Sr2LuPO6 [Fm-3m] (started as Fm-3m) was studied in DFT-HSE06, where its calculated smallest direct gap equals 6.669 eV. Within DFT-HSE06, TiSi3C4 [P3m1] (+2.4% uniaxial strain along [1-100], other dimensions held) is found to have a calculated smallest direct gap of 2.224 eV. BiMg2K3O6 [C2/m, no. 12] was studied in HISS+SOC, where its calculated smallest direct gap equals 4.817 eV. ScSrS2Cl [C2/m, no. 12] was studied in evGW0@r2SCAN, where its calculated smallest direct gap equals 4.588 eV. periclase (magnesia) (+2.25% uniaxial deformation along [111], cell otherwise fixed) was studied in DFT-HSE06, where its calculated smallest direct gap equals 6.324 eV. As measured, unstrained MgO (rock salt, Fm-3m) has a band gap of 7.83 eV. Within LC-ωPBE, monoclinic lutetium(III) oxide is found to have a calculated smallest direct gap of 11.02 eV. In experiments on Lu2O3 (Ia-3), the band gap is 5.5 eV. Cu2Mg2Ba3As4 [P-3m1, no. 164] was studied in PBE0, where its calculated smallest direct gap equals 1.893 eV. Within TASK, Pb5Se3Te2 [Immm, no. 71] (P = 2 GPa) is found to have a calculated smallest direct gap of 1.236 eV. Within DSH, C2H8N4O3 [P2_1/c, no. 14] (P = 0.5 GPa) is found to have a calculated smallest direct gap of 9.434 eV. SnGeSi4 [I-4m2, no. 119] was studied in DFT (LDA), where its calculated smallest direct gap equals 0.175 eV. Within DFT-HSE06, Ga2Al2BaO7 [P6_3/m, no. 176] (P = 3 GPa) is found to have a calculated smallest direct gap of 5.958 eV and a hole mass (harmonic mean over directions) of 2.142 m_e. MgCd2STe2 [P3m1] was studied in DFT-HSE06, where its calculated smallest direct gap equals 1.578 eV and its hole mass (harmonic mean over directions) equals 0.297 m_e. thallium(I) hexafluoroantimonate [C2/m, no. 12] was studied in HISS, where its calculated smallest direct gap equals 6.132 eV. PbZr3Ba4O12 [Im-3m, no. 229] was studied in DFT-HSE06, where its calculated smallest direct gap equals 4.036 eV. Within SCAN0, InScS2 [R-3m, no. 166] (-0.5% (0001) biaxial strain) is found to have a calculated smallest direct gap of 3.287 eV. Within DFT-HSE06, Al3In2P5 [Imm2, no. 44] is found to have a calculated smallest direct gap of 2.337 eV.